Simulation summary

LaZnSbO in P4/nmm
functional: r²SCAN
volume: 21.4 Å^3/atom

orthorhombic MgIr2B2 in Fddd, orthorhombic
functional: r²SCAN
Ir–B nearest-neighbor distance: 2.05 angstrom
Mg–Ir nearest-neighbor distance: 2.97 angstrom

cubic Sc2AuZn in Fm-3m, cubic
functional: r²SCAN
number of electrons in occupied 3d states per Sc atom: 2.0
barycentre of the filled part of the Sc 3d band referenced to the Fermi energy: -2.08 eV
number of electrons in occupied 5d states per Au atom: 9.5
barycentre of the filled part of the Au 5d band referenced to the Fermi energy: -5.28 eV
number of electrons in occupied 3d states per Zn atom: 9.9
barycentre of the filled part of the Zn 3d band referenced to the Fermi energy: -7.43 eV

calcium ferrite-type CaAl2O4
functional: r2SCAN + spin-orbit coupling
valence-band spin splitting: 0.00 meV
valence-band linear Rashba/Dresselhaus spin-splitting coefficient: 0.00 eV Å
spin-splitting energy ΔE (CB): 0.00 meV
conduction-band spin-splitting constant α: 0.00 eV Å

InSbGeTe4 in R3m, sheet, 2 layers
functional: HSE03
remark: doubtful
E_vac − E_VBM: 4.62 eV

monoclinic Na4FeO3 in Cc, monoclinic
functional: r2SCAN+U
elastic constant C46: 4.1 GPa

tetragonal ZrAl3
functional: r²SCAN
volume: 17.2 Å^3/atom
experiment: volume = 17.34 Å³/atom (diffraction)

SrFe(TeO3)2 in C2/c
functional: r2SCAN+U
V_zz(Te): -46.9 ×10²¹ V/m²
(V_xx − V_yy)/V_zz at the Te site: 0.46

4H-SnS2 in P6_3mc, hexagonal
functional: r2SCAN and r2SCAN+rVV10
remark: signs depend on the cell's orientation
electro-optical coefficient r51: 1.00 pm/V
electro-optical coefficient r33: 0.96 pm/V
electro-optical coefficient r13: 0.67 pm/V

monoclinic InAl3N3As in Pm, monoclinic, at 8 GPa
functional: AM05
N(E) within ~0.2 eV of E_F: 0.062 states/eV per atom

monoclinic NaNiO2 in P2_1/c, monoclinic
functional: r²SCAN
lowest zone-center optical phonon frequency (negative if imaginary): 151.9 cm-1

SrMg5P4 in P-3m1
functional: r²SCAN
average ħω_LO: 37 meV

SnS2 on In2Se3-tet
functional: HSE06 with r2SCAN's spin-orbit shift
computed energy gap of In2Se3-tet: 1.50 eV
computed energy gap of SnS2: 2.46 eV

tetragonal La2Ni3RhSi4 in P-4m2, tetragonal
functional: r²SCAN
compression modulus: 133 GPa

tetragonal Nb5Ru in P4/mmm, tetragonal, -1% biaxial strain in the (001) plane
functional: SCAN+rVV10
N(E) within ~0.2 eV of E_F: 0.716 states/eV per atom

P63/mcm Hf5Si3(10-10) on Fm-3m Cu(110), fit 2
functional: r2SCAN+rVV10
interface separation energy: 3.63 J/m2
minimum interfacial distance: 2.45 angstrom
work function difference (Hf5Si3 minus Cu): -0.428 eV

monoclinic Na2NiOsO6 in P2_1/c, monoclinic
functional: r2SCAN+U
V_zz(Na): -0.59 ×10²¹ V/m²
(V_xx − V_yy)/V_zz at the Na site: 0.63
Na quadrupolar coupling magnitude: 1.49 MHz
highest NQR transition frequency for Na: 0.791 MHz
V_zz(Ni): 0.33 ×10²¹ V/m²
(V_xx − V_yy)/V_zz at the Ni site: 0.63

orthorhombic W2Ag in Fmmm, orthorhombic
functional: PBEsol
N(E) within ~0.2 eV of E_F: 0.694 states/eV per atom
⟨v_F⟩: 5.184 10⁵ m/s

hexagonal TaS2(0001) deposited on hexagonal PdTe(10-10)
functional: r2SCAN+rVV10
interface separation energy: 0.437 J/m2
minimum interfacial distance: 2.96 angstrom
work function difference (TaS2 minus PdTe): 1.16 eV

TaRuS4 in Amm2
functional: r2SCAN+rVV10
Ru-4d N(E_F) per eV per Ru atom: 0.94
Ta-5d N(E_F) per eV per Ta atom: 0.086
S-3p N(E_F) per eV per S atom: 0.20

amorphous Si32As24Se44
functional: r2SCAN+rVV10
remark: a learned potential made the glass
volumetric mass density: 3.51 g cm⁻³

monoclinic Al3AsSe3 in Cm, monoclinic
functional: r2SCAN+rVV10 shifted to the HSE06 gap
refractive index along the b axis at 589 nm: 2.61
n at 589 nm along the indicatrix axis 23° from the crystallographic c axis: 2.63
principal refractive index at 589 nm (32° from a): 2.64

triclinic C16H10Cu3N7S3 in P1, triclinic
functional: HSE06
computed smallest valence-to-conduction band separation at the same k-point: 2.46 eV
computed E_g (with SOC): 2.41 eV

cubic NaBa4Bi3O12 in Im-3m, cubic
functional: r2SCAN shifted to the HSE06 gap
α at 589 nm (direct transitions only): 0.00 per μm
ideal solar cell efficiency η (thickness L = 0.5 μm, direct absorption): 8.9 %

rhombohedral Hf2Ru3Sb2 in R3m, rhombohedral, n-type conduction
functional: r2SCAN + spin-orbit coupling
remark: The undoped crystal's own electrons and holes change the coefficient by 10 μV/K or more up to 10¹⁹ per cm³ at 600 K and up to 10²⁰ at 900 K, and the second set's often at heavier doping and lower temperature too. Those values, of which some even have their sign reversed, hang on the gap, and on giving electrons and holes the same relaxation time. HSE06 gives these bands a gap of 1.05 eV
thermoelectric power (TEP) at 900 K with doping of 1e+18 per cubic centimetre: 328 μV/K
thermoelectric power (TEP) at 900 K with doping of 1e+19 per cubic centimetre: 217 μV/K
thermoelectric power (TEP) at 900 K with doping of 1e+20 per cubic centimetre: -419 μV/K
thermoelectric power (TEP) at 900 K with doping of 1e+21 per cubic centimetre: -298 μV/K

monoclinic InGe3N5 in Cc, monoclinic
functional: r²SCAN
volume: 13.2 Å^3/atom

monoclinic Sc3GaAl2N6 in Cm, monoclinic, -0.8% uniaxial strain along [001]
functional: r²SCAN
distance from scandium to the furthest atom in its first coordination sphere: 2.461 angstrom
average strain perpendicular to the loading direction: 0.188 %

triclinic Sc7BiTe2Se2 in P1, triclinic, far pair
functional: vdW-DF3-opt1
N(E) within ~0.4 eV of E_F: 0.907 states/eV per atom

tetragonal LaCoB in P4/nmm, tetragonal
functional: r2SCAN+rVV10
number of electrons in occupied 5d states per La atom: 2.2
barycentre of the filled part of the La 5d band referenced to the Fermi energy: -1.86 eV
number of electrons in occupied 4f states per La atom: 0.2
barycentre of the filled part of the La 4f band referenced to the Fermi energy: -1.65 eV
number of electrons in occupied 3d states per Co atom: 7.8
barycentre of the filled part of the Co 3d band referenced to the Fermi energy: -2.27 eV

orthorhombic Ag2BiMnS4 in Pmn2_1, orthorhombic
functional: r²SCAN
computed insulating-spin bandgap: 1.75 eV

awaruite (FeNi3), dilute-limit Ir incorporation
functional: r²SCAN
remark: it replaces Ni; with a chemical potential of -0.16 eV for the replaced atom
heat of solution with respect to the pure elemental solute: -0.06 eV

orthorhombic MgAlGe in Pnma, orthorhombic
functional: r²SCAN
width of the hyperbolic region: 0.00 eV
average interband ε₂ between 800 and 2500 nm: 49